Computed values

Within PBEsol, Bi2CeLaNi2 (P-4m2) is found to have a volume of 24 Å³ per atom. As measured, Ni2CuSn (Fm-3m) at ambient pressure has a volume of 13.05 Å³/atom (diffraction). Ni2CuSn (Fm-3m) (at 4 GPa) was studied in optB88-vdW, where its volume equals 13 Å³ per atom. Experiment gives CdLi2S4Sn (Pmn21) a volume of 22.48 Å³/atom (296 K, diffraction). CdLi2S4Sn (I-42m) was studied in SevenNet-0 (machine-learned potential), where its volume equals 23 Å³ per atom. hafnium trisulphide (P2_1/m) was studied in rVV10, where its volume equals 21 Å³ per atom. Within r2SCAN, PuNi3-type Ir3Y is found to have a volume of 18 Å³ per atom. Ta7Mo (I4/mmm) (+1.5% biaxial strain in the (001) plane) was studied in EAM (force field), where its volume equals 18 Å³ per atom. Ba2SbSe5Zn (Cmc2_1) was studied in r2SCAN+rVV10, where its volume equals 28 Å³ per atom. Within PET-OMat-S (machine-learned potential), SrPtH4 (Immm) is found to have a volume of 13 Å³ per atom. Within r2SCAN, Cd4FO3 (Pmn2_1) is found to have a volume of 17 Å³ per atom. BaCo2Zr (P4/mmm) was studied in r2SCAN, where its volume equals 21 Å³ per atom. In experiments on KBr (Fm-3m), the volume is 35.94 Å³/atom (diffraction). NaCl-type potassium bromide was studied in r2SCAN, where its volume equals 36 Å³ per atom. HgO6Ti2Zn (R3) was studied in CAM-B3LYP, where its volume equals 11 Å³ per atom. Cu3GdIn3Y2 (Amm2) was studied in r2SCAN, where its volume equals 21 Å³ per atom. EuO6ReSr2 (C2/m) was studied in r2SCAN, where its volume equals 14 Å³ per atom. Ta3HfO8 (Pmmm) was studied in PBEsol, where its volume equals 12 Å³ per atom. Measurements on unstrained RhV (P4/mmm) find a volume of 13.58 Å³/atom (diffraction). Within HSE06, RhV (P2/m) (biaxially strained by +2% in the (001) plane) is found to have a volume of 13 Å³ per atom.